Crystal  Space group  System  Functional  Remark  Result  experimental value
C11H16BrClNOPt  P-1  -  r2SCAN+rVV10  -  field gradient Vzz (N) -5.05 ×10²¹ V/m²; field gradient's asymmetry (N) 0.21; quadrupole coupling size (N) 2.50 MHz; highest NQR line (N) 2.01 MHz; field gradient Vzz (O) 16.1 ×10²¹ V/m²; field gradient's asymmetry (O) 0.60  -
orthorhombic Co₃Ge₂  Cmcm  -  r2SCAN  -  magnetisation 0.25 T; spin polarisation at Fermi level 18 %  -
hexagonal AuTi₄N₃  P6₃/mmc  -  r2SCAN  -  formation energy -1.59 eV per atom  -
Sr2Cu2TeSF2  P4mm  -  r2SCAN  -  elastic constant (C11) 129 GPa; elastic constant (C12) 26.3 GPa; elastic constant (C13) 47.8 GPa; elastic constant (C33) 84.9 GPa; elastic constant (C44) 26.4 GPa; elastic constant (C66) 20.1 GPa  -
HgZn5Te6  C222  -  PBEsol  -  volume 28.9 Å³ per atom  -
stack of two Nb₂SiTe₄ monolayers  -  -  r2SCAN+rVV10  this method failed a lab check: work of separation  work of separation 0.320 J/m²  -
α-SrCN₂  Pnma  -  r2SCAN  -  mean Bader basin volume (Sr) 18.0 Å³; mean Bader basin volume (C) 7.9 Å³; mean Bader basin volume (N) 20.4 Å³  -
zinc blende InSb  -  -  r2SCAN0  -  elastic constant C33 73.2 GPa; elastic constant C44 33.6 GPa; elastic constant C66 33.6 GPa  C44 = 31 GPa
triclinic Rb₂CeCuCl₈  P-1  -  r2SCAN+U+rVV10  -  quadrupole coupling size (Cu) 64.8 MHz; highest NQR line (Cu) 32.4 MHz  -
monoclinic RbGdP₂Se₆  P2₁  -  r2SCAN+rVV10  -  Curie temperature 1.3 K; mean field temperature 3.5 K; Curie Weiss temperature 3.5 K; magnon bandwidth 0.49 meV  -
moganite (SiO₂)  -  (001) surface, O termination above Si, from the bulk band edges  r2SCAN  -  surface electron affinity 3.12 eV  SiO2 (phase not stated): surface electron affinity = 0.9 eV
tetragonal Sr₂SnO₄  P4₂/ncm  uniaxial strain ∥ [001]: +0.5%  HSE06  -  calculated smallest direct gap 4.589 eV; median energy of the optical transitions 10.89 eV; energy relative to the unstrained cell 0.152 meV/atom; uniaxial stress, positive in tension 0.779 GPa  unstrained Sr2SnO4 (Cmce): optical gap = 4.6 eV (roughly, at an unstated temperature, by optical absorption)